First-principles data

When Ag5Cl4H (I4/mmm) is calculated with PET-MAD-S 1.6 (machine-learned potential), the lowest zone-center optical phonon frequency (negative if imaginary) is -304.1 cm⁻¹.

We ran DFT (r2SCAN) on LiTi3N4 (Cmmm) and found that its ρ_calc is 4.63 g/cc, its energy above the lowest-energy combination of other phases is 17 meV atom⁻¹, its cohesive energy E_c is 6.07 eV/atom and its Fermi-level density of states is 0.18 per eV per atom.

We ran MACE-MPA-0 (machine-learned potential) on Al2InZr (P4/mmm) and found that its volume per atom is 18.9 A^3/atom.

When AsNaZn (P4/nmm) is calculated with DFT (r2SCAN), the energy above hull (E_hull) is 0.0 meV atom⁻¹, the cohesive energy E_c is 2.35 eV/atom and the ρ_calc is 4.48 g/cc.

When orthorhombic germanium monosulfide is calculated with r2SCAN+rVV10, the theoretical lowest direct bandgap is 1.29 eV. In the lab, it shows a smallest direct gap of 1.59 eV (single crystal, 295 K, photoreflectance).

When Ag2BaMgNb2O8 (P-3) is calculated with WC (remark: doubtful: it includes the strain energy of another functional's geometry), the formation enthalpy is -2.22 eV/atom.

When Bi4In2Ra3 (C2/m) is calculated with r2SCAN+rVV10, the average Bader volume per Ra atom is 35.8 Å³, the average Bader volume per In atom is 29.8 Å³ and the average Bader volume per Bi atom is 49.7 Å³.

When Ba2PdSe (Cmcm) is calculated with r2SCAN+rVV10, the volume per atom is 33.5 A^3/atom.

We ran DFT (r2SCAN) on Ge3Sc5(0001) (P63/mcm) (terminated by a half layer of Sc over Sc3Ge3) and found that its outward relaxation of surface Sc atoms relative to the slab center is -0.14 angstrom.

We ran DFT (r2SCAN) on Ba2InRh (Amm2) and found that its EFG V_zz (Rh) is 4.97 ×10²¹ V/m², its Rh-site field-gradient asymmetry parameter is 0.93, its EFG V_zz (In) is 13.9 ×10²¹ V/m², its In-site field-gradient asymmetry parameter is 0.22, its unsigned quadrupole coupling constant (QCC) of In is 260 MHz and its highest zero-field quadrupole resonance frequency of the In nuclei is 43.2 MHz.

We ran DFT-PBEsol on As_Ta in PdTa (P4/nmm) (substitution level 1/16) and found that its N(E) within ~0.4 eV of E_F is 0.528 states/eV per atom.

We ran DFT-PBEsol on AcBi2Hg (P4/nmm) and found that its bulk modulus is 56 GPa.

We ran DFT (r2SCAN) on Ni6InPb (P4/mmm) and found that its bulk modulus is 166 GPa.

When Br6CsNpTl (P-31c) is calculated with r2SCAN+U, the depth of the opposite-spin VBM below the overall VBM is 0.15 eV and the CBM offset between the two spin channels is 0.84 eV.

When Li3SmTb2Te6 (C2/m) is calculated with r2SCAN+rVV10, the effective mass of holes along c* is 0.26 m_0, the b-axis hole effective mass is 1.3 m_0 and the effective hole mass parallel to a is 1.3 m_0.

We ran DFT (r2SCAN) on AsCs4MgP (R3m) and found that its polycrystalline transverse sound velocity is 1.219 km s⁻¹ and its Debye characteristic temperature from elastic data is 112.1 K.